According to DFT-r2SCAN, ordered Sn3Te0.5Se0.5 [Pmm2, no. 25] has a mean atomic volume of 28.7 Å^3/atom.
According to DFT-r2SCAN, BaAl2Ge2 [Fmmm] (remark: doubtful: it relaxed to a cell whose proportions differ from the given one's by over 8%) has a mean atomic volume of 23.8 Å^3/atom. Experimentally, BaAl2Ge2 (I4/mmm) has a volume of 23.56 Å³/atom (diffraction).